First-principles data

| formula | space group | system | functional | remark | result | experimental value |
|---|---|---|---|---|---|---|
| Sr2Si2O5(OH)2·H2O | Fdd2 | at 300 K | r²SCAN | - | third- to second-order force ratio F3/F2 in percent at classical thermal displacements 17; wave-like tunneling share of κL in percent 25 | - |
| Nb4GeC2P | P-6m2 | - | r²SCAN | - | elastic constant C11 335 GPa; elastic constant C12 145 GPa; elastic constant C13 167 GPa; elastic constant C33 334 GPa; elastic constant C44 187 GPa | - |
| SnB4S7(100) surface | Pmn2_1 | terminated by a half layer of SnS over BS2 | r²SCAN | - | unoccupied surface-state position below the conduction band edge 0.71 eV; mean tensile surface stress (τ11 + τ22)/2 0.1 N/m | - |
| SrAlSiH | P3m1 | - | evGW0@r²SCAN | - | calculated band-gap energy 1.34 eV | band gap 0.63 eV (powder, optical absorption) |
| Ba7Te5Se | Cmcm | - | HSE06 | - | calculated band-gap energy 0.00 eV | - |
| junction between AlAs and Sn0.03125Ge0.96875, coherently strained to (110)-oriented GaAs | - | - | HSE06+SOC | this method failed a lab check: barrier for electrons | conduction band offset ΔEc (positive if lower in AlAs) -0.056 eV | - |
| Zn3Cd2S2Te3 | Cm | - | Stillinger-Weber (force field) | - | bulk modulus 64 GPa | - |
| wurtzite indium(III) phosphide | P6_3mc | substitutional N on the P site, in the growth that favours it most | r²SCAN+rVV10 with HSE06 band edges | - | charge-state 0 formation energy (EF at the VB maximum) 1.49 eV; charge-state -1 formation energy (EF at the VB maximum) 3.30 eV; charge-state -2 formation energy (EF at the VB maximum) 5.43 eV | - |